The first ionization energy of the Ho atom is 6.02 eV. What is the first ionization energy of Ar? It is 15.76 eV. For In, the first ionization energy is 5.79 eV. For Tl, the first ionization energy is 6.11 eV. The first ionization energy of Br is 11.81 eV. The measured first ionization energy of Lu is 5.43 eV. What is the first ionization energy of Zr? It is 6.63 eV. In the gas phase, Pm has a first ionization energy of 5.58 eV as a free atom. Tables give the first ionization energy of Sn as 7.34 eV. The first ionization energy of Eu is 5.67 eV.